Q: What does r2SCAN+rVV10 give for RuPo2 in P-31m?
A: The magnetization M is 0.00 μB per atom.

Task: estimate the r2SCAN meta-GGA result for the Rb-Cd-Pb compound Rb2CdPb in Cmcm.
Answer: magnetization M 0.00 μB per atom

Task: estimate the DFT (PBE) result for the Co-Pt compound CoPt3 in P63/mmc.
Answer: magnetization M 0.76 μB per atom
In the lab, Co0.25Pt0.75 (Pm-3m) shows a saturation moment per atom of 0.61 μB.

Q: What does r2SCAN meta-GGA give for PdBa2SiC6 in P-6m2?
A: The magnetization M is 0.00 μB per atom.

Q: What does r2SCANh give for Zn2Be3Se5 in C2?
A: The magnetization M is 0.00 μB per atom.

Q: What does r2SCAN meta-GGA give for MnCsHP3O10 in C2?
A: The magnetization M is 0.00 μB per atom.

Q: What does r2SCAN meta-GGA give for KIF5(HF2) in Amm2?
A: The magnetization M is 0.00 μB per atom.

Task: estimate the r2SCAN meta-GGA result for palladium telluride (Pd7Te4) in P-43m.
Answer: magnetization M 0.00 μB per atom

Q: What does r2SCAN meta-GGA give for rhombohedral Sb2Se3 in R-3m?
A: The magnetization M is 0.00 μB per atom.

Task: estimate the r2SCAN meta-GGA result for lithium calcium vanadium oxide (LiCaVO4) in Ima2.
Answer: magnetization M 0.00 μB per atom

Q: What does HSE06 hybrid DFT give for potassium lanthanum oxide (KLaO2) in P4/nmm?
A: The magnetization M is 0.00 μB per atom.

Task: estimate the r2SCAN meta-GGA result for tantalum molybdenum selenide (TaMoSe4) in P-6m2.
Answer: magnetization M 0.13 μB per atom

Q: What does r2SCAN+rVV10 give for rubidium rhodium arsenide (RbRh2As2) in I4/mmm?
A: The magnetization M is 0.00 μB per atom.

Task: estimate the DFT (PBE) result for the Li-Ni-Ga compound LiNi2Ga in I4/mmm.
Answer: magnetization M 0.00 μB per atom

Q: What does r2SCAN meta-GGA give for MgTl2Bi in P4/mmm?
A: The magnetization M is 0.00 μB per atom.

Task: estimate the DFT (PBE) result for tungsten osmium boride (WOsB6) in Imm2.
Answer: magnetization M 0.00 μB per atom